First-principles data

formula  symmetry  case  method  remark  result  experimental value
C₁₁H₁₆ClNO₂  P-1  -  r2SCAN+rVV10  -  C44 5.7 GPa; C55 5.7 GPa; C66 4.2 GPa; C14 -1.2 GPa; C15 -2.1 GPa; C16 1.9 GPa  -
Ca₃Mg₂Cu₂P₄  P-3m1  -  DFT (r2SCAN)  -  formation energy -1.0 eV per atom  -
La₂PtCu₄Ga₃  P-4m2  -  DFT (r2SCAN)  -  DOS at EF with SOC 0.55 per eV per atom  -
SrAg₂MnBr₈  P2/m  -  hybrid DFT (HSE06)  -  computed energy gap for one spin direction 4.19 eV  -
Ba₂Ag₄ZnGa₃  P-4m2  -  DFT (r2SCAN)  -  hyperbolic bandwidth 0.00 eV; average interband contribution to Im(ε) in the 800–2500 nm range 37  -
NaCu₂F₆  C2/m  -  DFT (r2SCAN)  -  formation energy -2.1 eV per atom  -
Ba₂BiBr  R-3m  -1% biaxial strain in the (0001) plane  DFT (r2SCAN)  -  computed direct band gap 1.177 eV  -
Rb₂PdC₂  P-3m1  hole carriers  r2SCAN + SOC  -  Seebeck coefficient at 900 K and a carrier concentration of 1e+18 cm⁻³ 796 uV/K; Seebeck coefficient at 900 K and a carrier concentration of 1e+19 cm⁻³ 599 uV/K; Seebeck coefficient at 900 K and a carrier concentration of 1e+20 cm⁻³ 400 uV/K; Seebeck coefficient at 900 K and a carrier concentration of 1e+21 cm⁻³ 201 uV/K  -
YScPdAg  F-43m  -  DFT (r2SCAN)  -  reflection dip wavelength λ_dip 430 nm; reflectance at the dip 18 %  -
Zn₄Te₃Se  P-43m  -  r2SCAN+rVV10  -  Zn-projected ⟨ωph⟩ 141 cm^-1; Te-projected ⟨ωph⟩ 119 cm^-1; Se-projected ⟨ωph⟩ 151 cm^-1  -
FeGa₂Ru₃O₁₂  Cmm2  -  hybrid DFT (HSE06)  -  max. atomic moment 1.88 μB; magnetization 0.00 T  -
GeAl₂O₄  Ama2  neutral Ge monovacancy (VGe), 42-atom cell  hybrid DFT (HSE06)  -  average outward movement of the atoms coordinating the defect site 0.167 Å; largest displacement of a host atom 0.370 Å  -
PdSe5  C2/m  -  DFT-PBEsol  -  lattice parameter a 7.232 Å; lattice parameter b 3.705 Å; lattice parameter c 9.594 Å; ρ 6.494 g cm⁻³; mean nearest-neighbour distance 2.514 Å; conventional unit cell angle β 94.16 °  -
RbCuO₂  Cmcm  -  DFT (r2SCAN)  -  incompressibility 38 GPa  -
LaAuGe  P63mc  electrons  r2SCAN + SOC  The undoped crystal's own electrons and holes change the coefficient by 10 μV/K or more up to 10²¹ per cm³ at 300 K, up to 10²¹ at 600 K and up to 10²¹ at 900 K, and the second set's often at heavier doping and lower temperature too. Those values hang on the overlap, and on giving electrons and holes the same relaxation time. r2SCAN can close a real gap  peak thermoelectric power factor per relaxation time at 300 K 1.6 ×10¹⁰ W/(m K² s); peak thermoelectric power factor per relaxation time at 600 K 5.4 ×10¹⁰ W/(m K² s); peak thermoelectric power factor per relaxation time at 900 K 7.4 ×10¹⁰ W/(m K² s)  -
Ag5CuF8  I-4  -  r2SCAN and HSE06  -  maximum e33 over all directions 0.20 C/m²; longitudinal piezoelectric d constant maximised over direction 5.8 pC/N; highest piezoelectric d constant for shear deformation 21.1 pC/N; absolute value of the hydrostatic piezoelectric charge coefficient 0.0 pC/N; largest longitudinal piezoelectric voltage constant 46.2 mV m/N; largest squared thickness coupling factor 0.4 %  -
Mg₂SiO₄  Fd-3m  +3% biaxial strain in the (110) plane  r2SCAN+D4  -  static εr 8  unstrained Mg2SiO4 (forsterite, Pnma): static permittivity 6.2 (at 1 MHz)
NbSnSe4  C2/m  sheet, 2 layers  DFT (LDA)  -  electronic density of states near the Fermi level (within about 0.2 eV) 0.457 states/eV per atom  -
Ti₂Co₂GeTe(001) surface  P-4m2  no spin  DFT (r2SCAN)  may be polar  surface energy 2.0 J m⁻²  -
Pd₁₂ZnAl₃  P4/mmm  -  DFT (r2SCAN)  -  average net Bader charge per Pd atom -0.49 e; average net Bader charge per Zn atom 0.56 e; average net Bader charge per Al atom 1.77 e  -
Ba₂YTaO₆  I4/m  Ta on the Y site (TaY)  r2SCAN with HSE06 band edges  -  PL FWHM (300 K, hole capture, initial charge +1) 0.72 eV  -
GaAl₄P₂Sb₃(010) surface  Cm  4.2 Å film  r2SCAN+rVV10  -  computed direct band gap 1.951 eV  -
SiC  -  Hf migration by the interstitial mechanism, 4H, charge +4  RPA+ on r2SCAN's orbitals  this method missed its lab check  barrier height for (0 0 1) in-plane migration 2.14 eV  -
Be₃Y/SiO₂ stack  -  -  DFT (r2SCAN)  a learned potential made the glass  effective gate work function φm,eff 3.18 eV; work function of the separated electrode 2.82 eV; unrelaxed work of adhesion 2.65 J m⁻²  -
InTe  P-6m2  at 600 K  r2SCAN+rVV10  -  median vg (heat carriers, lowest-κ direction) 0.71 km/s; τ_median of heat carriers along the axis of smallest κ 32 ps  -
Li₂SrPaBr₈  P-1  -  hybrid DFT (HSE06)  -  computed Eg 3.3 eV  -
YbNb₈C₆As₄  P2/m  -  DFT (r2SCAN)  -  G-modulus 74 GPa; elastic modulus 189 GPa  -
Ac₂MnSbS₆  P2₁/c  -  DFT (r2SCAN)  -  shortest Mn–S distance 2.46 Å; shortest Sb–S distance 2.60 Å; shortest Ac–S distance 3.00 Å  -
Ca3WO6  P21/c  -  PBE0  -  computed Eg 5.5 eV  band gap 3.6 eV (powder, diffuse reflectance)
CsTl2SeF  P21/m  -  r2SCAN+rVV10  -  electron effective mass m* 0.30 m_0  -
TiCuIn  P6₃/mmc  -  DFT (r2SCAN)  -  density of states at the Fermi energy 0.71 per eV per atom  -
BaSnOTe  Pnma  -  r2SCAN+rVV10  -  convex hull distance ΔE_hull 44 meV per atom; cohesive energy (E_coh) 4.53 eV per atom; ρ 5.96 g cm⁻³; formation energy with SOC -1.767 eV per atom  -